With DFT-r2SCAN, we obtain for BaTa2F12 (P1) a hole mass (at 9° from [1−10]) of 16 m_e and a hole mass (at 9° from [110]) of 30 m_e.

Calculations on trigonal Sr2Au6In (P-3m1) with DFT-r2SCAN yield a formation energy of -0.60 eV/atom.

With DFT-HSE06, we obtain for monoclinic C13H19NO (Cc) a theoretical least direct gap of 5.73 eV and a theoretical band gap with spin-orbit coupling of 5.73 eV.

Calculations on ZnHfN2 (P3m1) with Boltzmann equation in r2SCAN yield a share of the lattice thermal conductivity that is tunnelling between modes at 300 K by the Boltzmann equation in r2SCAN of 2.48 %, a ratio of the best direction's lattice thermal conductivity to the worst's at 300 K by the Boltzmann equation in r2SCAN of 1.35, a lattice thermal conductivity in its worst direction at 300 K by the Boltzmann equation in r2SCAN of 6.99 W/(m K), a mean width of the phonons, as a share of their frequency, in r2SCAN at 300 K of 3.3 % and a mean lattice thermal conductivity at 300 K by the Boltzmann equation in r2SCAN of 8.64 W/(m K).

Calculations on a neutral Al vacancy in Ca8Al3 (P-1) (site 1h at 0.5 0.5 0.5, Al-rich) with DFT-r2SCAN yield a formation energy of 1.39 eV.

Calculations on NaMgF3 (Pnma) with optB86b-vdW yield a formation energy of -3.39 eV/atom. Measurements on it find a formation enthalpy of -1716 kJ/mol (298 K).

Calculations on rhombohedral Li3BO (R-3m) (spin-orbit: if heavy) with r2SCAN with the coupling to phonons yield a Sommerfeld coefficient γ in r2SCAN, with any correction for spin-orbit coupling of 0.67 mJ/(mol K²).

Calculations on substitutional strontium on the potassium site in β-K2CO3 (4a site (0, 0, 0), most favorable growth conditions for the defect) with r2SCAN with HSE06 band edges (remark: further charges may be stable) yield a formation energy with Fermi level in mid gap of -0.06 eV.